Q: What does PBEsol give for Ti5Ag (Cmmm)?
A: The volume is 16.6 Å³/atom.

Q: What does r2SCAN+U give for CrO$_9$Sr$_3$Ta$_2$ (P-3m1, #164)?
A: The volume is 12.6 Å³/atom.

Task: estimate the r²SCAN result for Fe$_8$TiW$_3$ (P3m1, #156).
Answer: volume 13.0 Å³/atom

Task: estimate the LDA result for CdHgMgTe$_3$ (P-4m2, #115).
Answer: volume 33.1 Å³/atom

When Bi2CaMg2 (P-3m1) is measured, the volume is 29.76 Å³/atom (diffraction).
Q: What does r2SCAN+rVV10 give for Bi$_2$CaMg$_2$ (P-3m1, #164)?
A: The volume is 29.6 Å³/atom.

Task: estimate the r²SCAN result for CoFe$_2$NPt (P4/mmm, #123).
Answer: volume 11.3 Å³/atom

Q: What does OFR2 give for Al$_4$NiPtRh$_2$ (R-3m, #166)?
A: The volume is 13.1 Å³/atom.

Q: What does r²SCAN give for Cu$_4$La$_3$Pd$_4$ (Immm, #71) (+1% uniaxial strain parallel to [100])?
A: The volume is 19.5 Å³/atom.

Task: estimate the r²SCAN result for Cd$_4$Hg$_4$S$_5$Se$_2$Te (Cm, #8).
Answer: volume 27.8 Å³/atom

Q: What does r²SCAN give for HfNF (P21/c)?
A: The volume is 12.4 Å³/atom.

Q: What does PBEsol give for AlBa$_4$InSb$_2$Sn$_2$ (Pm, #6)?
A: The volume is 35.8 Å³/atom.

Q: What does r²SCAN give for NaO$_4$TaTl$_2$ (Cm, #8)?
A: The volume is 19.0 Å³/atom.

Task: estimate the r²SCAN result for Li$_4$Pu$_3$Se$_8$U (R-3m, #166).
Answer: volume 24.5 Å³/atom

Q: What does r2SCAN+rVV10 give for FrCuThTe₃ (#63)?
A: The volume is 36.8 Å³/atom.

Task: estimate the rSCAN result for HfInMgPd (F-43m, #216).
Answer: volume 19.0 Å³/atom

Q: What does PET-OMAD-S+D3(BJ) (machine-learned potential) give for Cl$_2$Se$_2$Ti (P-1, #2)?
A: The volume is 20.9 Å³/atom.

Q: What does r2SCAN+rVV10 give for MoNb$_2$S$_4$Se$_2$ (P-6m2, #187)?
A: The volume is 20.5 Å³/atom.

Task: estimate the r²SCAN result for BaSr$_5$ (P-62m, #189).
Answer: volume 57.9 Å³/atom

Q: What does r²SCAN give for GeV (P2$_1$3, #198)?
A: The volume is 14.2 Å³/atom.

Experiment gives CrSi2 (P6422) at ambient pressure a volume of 12.02 Å³/atom (diffraction).
Q: What does LAK give for hexagonal chromium disilicide (external pressure of 10 GPa)?
A: The volume is 11.2 Å³/atom.

Q: What does vdW-DF2 give for CNRuW (I4$_1$md, #109)?
A: The volume is 11.6 Å³/atom.

Q: What does r2SCAN+rVV10 give for O$_8$Pb$_2$Ti$_3$ (C2/m, #12)?
A: The volume is 13.6 Å³/atom.

Q: What does SCAN give for CdSe$_2$Sn$_3$Te$_2$ (R3m, #160)?
A: The volume is 28.8 Å³/atom.

Task: estimate the PBEsol result for K2CaSnGeS4 (Cm).
Answer: volume 25.6 Å³/atom

Q: What does r2SCAN+rVV10 give for Mg$_5$S$_2$Se$_3$ (P-1, #2)?
A: The volume is 19.1 Å³/atom.

Measurements on unstrained SrSiO3 (C2/c) find a volume of 14.87 Å³/atom (293 K, diffraction).
Q: What does LDA give for strontium metasilicate (Pm-3m, #221) ((001) biaxial strain, ε = -1.5%)?
A: The volume is 9.4 Å³/atom.

Q: What does r2SCAN+rVV10 give for NaSrZn$_6$Zr$_2$ (R3m, #160)?
A: The volume is 22.1 Å³/atom.

As measured, unstrained PtV (P4/mmm) has a volume of 14.08 Å³/atom (diffraction).
Q: What does HSE12s+SOC give for PtV (P4/mmm, #123) ((001) biaxial strain, ε = +2%)?
A: The volume is 14.1 Å³/atom.

Q: What does r²SCAN give for BiF$_6$InZn (P312, #149)?
A: The volume is 18.4 Å³/atom.

Q: What does PBEsol give for InIr$_2$Sc (Fm-3m, #225)?
A: The volume is 16.2 Å³/atom.

Task: estimate the r2SCAN+U result for Cr$_2$O$_5$Ti (Cmcm, #63).
Answer: volume 11.1 Å³/atom

Q: What does r²SCAN give for InNTa (Pmm2, #25)?
A: The volume is 15.7 Å³/atom.